Simulation summary

Compound & Symmetry & Case & Method & Volume [Å³/atom] & experimental value \\
\hline
Cs$_{2}$BaCdAs$_{2}$ & P$\bar{4}$m2, no. 115 & - & DFT (r2SCAN) & 38.3 & - \\
GeH$_{3}$Cl & Cmc2$_{1}$, no. 36 & at 2 GPa & HSE06+D3 & 14.1 & - \\
MgPdAgIn & F-43m & - & AM05 & 17.2 & - \\
Cu$_{4}$SnPbTe$_{6}$ & Cm, no. 8 & - & DFT (LDA) & 28.0 & - \\
La$_{3}$Fe$_{2}$Cu$_{2}$Si$_{4}$ & Immm, no. 71 & - & DFT (r2SCAN) & 19.4 & - \\
In$_{4}$AlP$_{4}$Sb & Imm2, no. 44 & - & BLYP & 28.4 & - \\
Bi$_{2}$HgO$_{4}$ & P2$_{1}$/c, no. 14 & - & r2SCAN+D4 & 17.9 & - \\
ordered Hf$_{0.75}$Zr$_{0.125}$Ti$_{0.125}$ & Amm2, no. 38 & - & DFT (r2SCAN) & 21.9 & - \\
ScZr$_{4}$TiSi$_{4}$ & P4/m, no. 83 & - & DFT-PBEsol & 17.8 & - \\
BaO & P6$_{3}$/mmc, no. 194 & - & DFT-PBEsol & 24.1 & - \\
Sb$_{2}$S$_{2.25}$Se$_{0.75}$ & Pnma, no. 62 & randomly substituted solid solution & r2SCAN+rVV10 & 25.6 & - \\
Li$_{3}$BO & R$\bar{3}$m, no. 166 & - & DFT (r2SCAN) & 9.6 & - \\
Sc4AgZnGa2 & R-3m & - & DFT (r2SCAN) & 18.9 & - \\
Ca$_{2}$Fe$_{6}$P$_{5}$ & I4/mmm, no. 139 & - & DFT (r2SCAN) & 15.4 & - \\
Sr2Ir3CuAs4 & P-4m2 & - & DFT (r2SCAN) & 18.9 & - \\
(NO$_{2}$)B$_{2}$F$_{7}$ & C2/c, no. 15 & - & r2SCAN+rVV10 & 11.9 & - \\
MgPdZnGa$_{2}$ & P2$_{1}$/m, no. 11 & - & DFT (r2SCAN) & 16.8 & - \\
K2NiF4-type Ca$_{2}$SiO$_{4}$ & I4/mmm, no. 139 & - & DFT (r2SCAN) & 10.6 & Ca2SiO4 (P21/c): volume = 12.24 Å³/atom (diffraction) \\
clinoenstatite (MgSiO3) & P21/c & - & DFT (r2SCAN) & 10.4 & volume = 10.45 Å³/atom (diffraction) \\
Ca$_{2}$PdAuP$_{2}$ & P$\bar{6}$m2, no. 187 & - & DFT (r2SCAN) & 20.4 & - \\
Li$_{2}$La$_{3}$AmSb$_{2}$O$_{12}$ & P1, no. 1 & - & DFT (r2SCAN) & 12.8 & - \\
Hf$_{27}$Si$_{5}$ & P2$_{1}$/m, no. 11 & no spin & DFT (r2SCAN) & 20.8 & - \\
CoGe$_{2}$ & Pnnm, no. 58 & - & hybrid DFT (HSE06) & 14.8 & - \\
1T-HfTe$_{2}$ & P$\bar{3}$m1, no. 164 & - & OFR2 & 30.4 & - \\
CaZrIr$_{2}$ & P4/mmm, no. 123 & - & DFT (r2SCAN) & 18.8 & - \\
Ag$_{2}$AtF·H$_{2}$O & P2$_{1}$, no. 4 & - & r2SCAN+rVV10 & 16.1 & - \\
CuInTe2 & I-42d & - & DFT (r2SCAN) & 30.3 & volume = 29.33 Å³/atom (diffraction) \\
Fe$_{2}$O$_{3}$ & C2/m, no. 12 & - & r2SCAN+U & 10.9 & Fe2O3 (R-3c): volume = 10.06 Å³/atom (diffraction) \\
GaAl7N8 & Cmmm & +1% biaxial strain in the (001) plane & DFT-PBEsol & 8.6 & - \\
Pb3CdSe4 & I4/mmm & at 6 GPa & SG4 & 24.5 & - \\
Sr$_{4}$CmTi$_{5}$O$_{15}$ & C2/m, no. 12 & - & r2SCAN+U & 11.9 & - \\
Rb$_{2}$KNb$_{3}$O$_{9}$ & P3m1, no. 156 & - & PET-OMat-S+D3(BJ) (machine-learned potential) & 13.7 & - \\